cubic BaF2 [Fm-3m]
functional: vdW-DF
average volume per atom: 20 A^3/atom
measured: volume 19.86 Å³/atom (diffraction)